GFN1-xTB (tight binding) predicts that Ga4PAs2Sb (I-42m, no. 121) has a bulk modulus of 60 GPa.

r²SCAN+rVV10 gives Mg4Sn2Te3I6 (P-3m1, no. 164) a bulk modulus of 22 GPa.

r²SCAN+rVV10 gives TeO2 (P212121, no. 19) a bulk modulus of 35 GPa. As measured, TeO2 (paratellurite, P41212) has a bulk modulus of 43.7 GPa (298 K, adiabatic).

r2SCAN predicts that CaZrS3 (Pnma, no. 62) has a bulk modulus of 73 GPa.

r2SCAN predicts that BaMg2GaGe (I4mm) has a bulk modulus of 45 GPa.

r2SCAN gives Ag3Sn2Ge3P6 (I-43m, no. 217) a bulk modulus of 70 GPa.

r2SCAN gives KSrNb2O6F (Immm, no. 71) a bulk modulus of 77 GPa.

r2SCAN predicts that Sc4Cu3Ag (P4/mmm, no. 123) has a bulk modulus of 94 GPa.

MACE-MPA-0 (machine-learned potential) predicts that Ag2SiS3 (Cmc21, no. 36) has a bulk modulus of 50 GPa.

PBEsol predicts that CsCl-type FeCo has a bulk modulus of 219 GPa. Experimentally, it has a bulk modulus of 188 GPa (300 K).

rigid-ion Morse (force field) gives NiFe2TiO6 (R3) a bulk modulus of 211 GPa.

r2SCAN gives ZnInSnN3 (Pnnm, no. 58) a bulk modulus of 146 GPa.

r2SCAN gives Y2Al (Pnma, no. 62) a bulk modulus of 57 GPa.

r2SCAN gives Cu2SbTe (P-6m2, no. 187) a bulk modulus of 85 GPa.

r2SCAN gives TaNb6 (I4/mmm, no. 139) a bulk modulus of 179 GPa.

r2SCAN gives CeRu3Si2 (P6/mmm, no. 191) a bulk modulus of 183 GPa.